Computed values

According to r2SCAN, orthorhombic ScOsP (space group No. 62) has a density ρ of 9.74 g/cm³, a decomposition energy (negative if stable) of 66 meV per atom, an atomization energy per atom of 6.24 eV per atom and a DOS(EF) of 0.26 per eV per atom. At the PBE level, alpha-Sn (biaxial ε∥ = -3%, (001) plane) shows a V/N of 36 Å^3/atom. Experiment gives unstrained Sn (Fd-3m) a volume of 34.19 Å³/atom (diffraction).